Simulation summary

Task: estimate the r2SCAN+rVV10 result for Ba₃PTe (P2₁/m, monoclinic).
Answer: bulk modulus B0 28 GPa

Q: What does r2SCAN+rVV10 give for Al₂SnTe (I4̄2d, tetragonal) (at a temperature of 300 K)?
A: The frequency at 50% cumulative lattice thermal conductivity for 100 nm grains is 62 cm⁻¹ and the frequency at 90% cumulative lattice thermal conductivity for 100 nm grains is 97 cm⁻¹.

Q: What does PET-OMat-S (machine-learned potential) give for Ga3Al2N3P2 (Cm)?
A: The lowest zone-center optical phonon frequency (negative if imaginary) is 106.1 cm⁻¹.

Task: estimate the DFT-HSE06 result for Mg₄P₆N₁₂Se (I4̄3m, cubic).
Answer: ε_inf 3.68, refractive index 1.92, Δn 0.000, normal-incidence reflectivity from ε∞ 0.099 and electronic dipole polarizability 32.5 Å³ per formula unit

Q: What does r2SCAN+rVV10 give for RbHgTe (Imm2, orthorhombic)?
A: The wavelength of the dip in reflectivity is 400 nm and the reflectivity at the dip is 25 %.

Task: estimate the r2SCAN shifted to the HSE06 gap result for Rb₃LaSb₂O₈ (P3̄m1, trigonal).
Answer: ordinary refractive index at 589 nm 1.74 and RI at 589 nm (along c) 1.80

Q: What does DFT-r2SCAN give for Hf₄CrC₂N₃ (I4mm, tetragonal) (remark: not the ground state)?
A: The N(E) within ~0.2 eV of EF is 0.227 states/eV per atom, the spin polarization near EF is 7.05 % and the maximum site-projected spin moment is 2.445 μ_B.

Q: What does DFT-r2SCAN give for ThCu₂In (P6₃/mmc, hexagonal)?
A: The volume-normalised absorption cross-section of a small spherical particle in water over 400–700 nm is 18 μm²/μm³ and the volume-normalised absorption cross-section of a small spherical particle in water over 700–1350 nm is 3.9 μm²/μm³.

Q: What does DFT-HSE06 give for Be2TeSe (P-4m2)?
A: The theoretical smallest valence-to-conduction band separation at the same k-point is 2.60 eV, the density ρ is 4.75 g/cm3 and the energy relative to the most stable decomposition products is 41 meV per atom.

Q: What does DFT-PBEsol give for YPdGa (Pnma, orthorhombic)?
A: The density ρ is 7.70 g/cm3 and the total DOS at the Fermi energy is 0.60 per eV per atom.

Q: What does SCAN give for alpha-Ti (P6₃/mmc, hexagonal)?
A: The cell volume per atom is 17.2 A^3/atom.
As measured, it has a volume of 17.64 Å³/atom (diffraction).

Task: estimate the DFT-r2SCAN result for Ni₁₄GaSi (P4/mmm, tetragonal).
Answer: DOS at EF 1.17 per eV per atom

Q: What does SevenNet-l3i5+D3(BJ) (machine-learned potential) give for Na₆OS₂ (P3̄m1, trigonal)?
A: The lowest zone-center optical phonon frequency (negative if imaginary) is -77.27 cm⁻¹.

Task: estimate the DFT-r2SCAN result for C15 ScFe₂.
Answer: modulus of rigidity (G) 65.3 GPa, elastic modulus 164 GPa, Poisson ratio 0.26, density ρ 5.96 g/cm3, bulk modulus (K) 113 GPa and universal anisotropy index A^U 0.20

Q: What does r2SCAN+SOC give for Cd2SnGeAs4 (I-42m)?
A: The N(E) within ~0.4 eV of EF is 0.118 states/eV per atom.

Task: estimate the DFT-r2SCAN result for Li₃(NH)(NH₂) (Pm, monoclinic).
Answer: electron effective mass 0.51 mₑ